First-principles data

Mg7Bi (No. 164) by r²SCAN -> total magnetic moment per atom 0.0 μB/atom
In2TiBr6 (No. 128), gap: HSE06, wavelength: 589, thickness: 500 by r2SCAN+rVV10 -> calculated E_P at the smallest direct gap 0.10 eV
Ta2NbN3 (No. 189) by GGA-PBEsol -> ΔE_f -1.4 eV per atom
ThPdAs (No. 194) by r²SCAN -> atomic volume 22 A^3/atom
rock-salt ScSb, at p = 3 GPa by PET-OMAD-S (machine-learned potential) (remark: without LO-TO splitting) -> top zone-centre optical mode 231 cm-1
O3-NaCoO2 (R-3m), +1% biaxial strain in the (0001) plane, other dimensions held by GGA-PBEsol -> electron effective mass 1.13 m₀
KSnSb (No. 186) by r2SCAN+rVV10 -> atomic volume 36 A^3/atom [observed: volume = 35.89 Å³/atom (diffraction)]
CaBe2Ge2-type NdNi2As2 by a learned potential, Reuss's bound at 300 K, on a structure that the potential relaxed and DFT didn't -> bulk modulus in the Reuss approximation at 300 K computed with a machine-learned force field 123.5 GPa
Pt2ZrAl (No. 225) by r²SCAN -> atomic volume 17 A^3/atom
fcc Pt by GGA-PBEsol -> atomic volume 15 A^3/atom [observed: volume = 15.08 Å³/atom (diffraction)]
CaSb2Br2 (No. 166) by rev-vdW-DF2 -> density 4.30 g/cm^3
KYMn2Te4 (No. 8) by r²SCAN -> density 4.78 g/cm^3, crystal binding energy relative to isolated atoms 3.63 eV per atom